Computed values

- B2O3-I: DFT (r2SCAN) volume 9.1 Å³ per atom; vs expt.: volume = 9.05 Å³/atom (diffraction)
- Sn1 Ti2 (P63/mmc, hexagonal), (10-10) in-plane biaxial strain of +1.2%: hybrid DFT (HSE06) volume 18.2 Å³ per atom; vs expt.: unstrained Sn1 Ti2 (P63/mmc): volume = 17.81 Å³/atom (diffraction)
- Bi1 O2 Tl1 (Cm, monoclinic): rev-vdW-DF2 volume 18.7 Å³ per atom
- Cd1 Cu2 S2 Se2 Si1 (Fmm2, orthorhombic): OFR2 volume 20.4 Å³ per atom